First-principles data

## K [No. 229], -1.6% isotropic strain within the (110) plane
r²SCAN results
volume per atom: 75.1 A^3/atom
experiment: unstrained K (Im-3m): volume = 72.23 Å³/atom (78 K, diffraction)

## Ba2ZnF6 [No. 225]
HSE results
E_form: -3.44 eV per atom

## Y2Cr3O12 [No. 155]
r2SCAN+U results
calculated density: 2.61 g/cc

## Ta2Nb2W3 [No. 139], spin-unpolarized
r²SCAN results
calculated density: 15.37 g/cc
DOS(E_F): 0.924 per eV per atom

## Pd7Ag4Ge6 [No. 229]
r²SCAN results
E_form: -0.23 eV per atom

## zinc-blende GaSb [F-43m]
PBEsol on HSE06 bands + spin-orbit coupling results
isotropically averaged electron mobility μ_e at 300 K: 33630 cm²/Vs
hole mobility at 300 K averaged over x, y and z: 929.3 cm²/Vs
experiment: electron mobility = 5000 cm²/(V s) (295 K), hole mobility = 0.085 m²/(V s) (300 K, pure)

## NbSiC2 [P63mc]
PET-OMat-S (machine-learned potential) results
elastic modulus C44: 42.09 GPa
ν_VRH: 0.315
longitudinal sound speed in the polycrystalline material: 7.713 km/s
transverse wave speed c_T in a polycrystalline solid: 4.011 km/s
θ_D from the mean sound velocity: 576.3 K

## Fe3Ni2, (0001) thin film, ~8 Å thick ({111} of the parent cubic lattice), outermost Fe replaced by Mo
GGA-PBEsol results
remark: doubtful
electronic density of states near the Fermi level (within about 0.2 eV): 1.190 states/eV per atom
spin polarisation of the electronic states near the Fermi level: -18.34 %
largest single-site spin moment (m_max): 2.537 μ_B

## AuAlSe2 [No. 9]
r²SCAN results
total magnetic moment per atom: 0.00 μB/atom

## RbLiBi2O6 [No. 146]
r²SCAN results
calculated density: 5.54 g/cc
energy relative to competing phases: 18 meV per atom
atomization energy per atom: 3.68 eV per atom

## hexagonal CdS
HSE06@PBE results
computed electronic band gap: 2.11 eV
experiment: band gap = 2.58 eV (wurtzite, exciton reflectance)

## MnScTiO4 [No. 15]
r2SCAN+U results
energy relative to competing phases: 22 meV per atom

## Ta2O3BrCl3 [No. 8]
r²SCAN results
ε_∞: 3.89

## ZrWN [No. 156]
GGA-PBEsol results
elastic modulus C13: 178.8 GPa
elastic modulus C33: 439.6 GPa
elastic modulus C44: 109.4 GPa
orientationally averaged unscreened plasma frequency: 4.984 eV
bare in-plane plasma frequency ω_p,ab: 4.799 eV
ħω_p,c: 5.334 eV

## Hf3Ti2Pt3C [No. 63]
r²SCAN results
calculated density: 13.65 g/cc
energy relative to competing phases: 102 meV per atom
atomization energy per atom: 6.88 eV per atom
DOS(E_F): 0.73 per eV per atom

## KLuMo2O8 [No. 164]
r²SCAN results
volume per atom: 18.3 A^3/atom
experiment: KLuMo2O8 (Pbcn): volume = 14.95 Å³/atom (100 K, diffraction)